Calculations on a (0 0 1)-oriented surface of HfAs (Cmcm, #63) (film thickness 17.5 Å) with HISS yield a near-Fermi-level density of states (DOS, window half-width ≈ 0.2 eV) of 0.217 states/eV per atom.

Calculations on CaAs2 (P21/m, #11) with r2SCAN (remark: without LO-TO splitting) yield a maximum zone-center phonon frequency (no LO-TO splitting) of 256 1/cm.

With rVV10, we obtain for MnGa4 (Im-3m) (+1% biaxial strain in the (111) plane) a near-Fermi-level density of states (DOS, window half-width ≈ 0.4 eV) of 0.415 states/eV per atom and a maximum local spin moment of 1.132 μ_B. When unstrained MnGa4 (cubic PtHg4 type, Im-3m) is measured, the ordered moment is 0.8 μB (for Mn, 1.5 K, neutron powder diffraction).

With r2SCAN+U, we obtain for K2UBr5 (Pnma, #62) a magnetization of 0.13 T.